First-principles data

r²SCAN gives hexagonal Al<sub>5</sub>C<sub>3</sub>N (P6<sub>3</sub>/mmc, No. 194) a bandgap at 300 K computed with the r²SCAN functional of 1.50 eV. Experiment gives Al5C3N (alloy, P63/mmc) a band gap of 2.2 eV.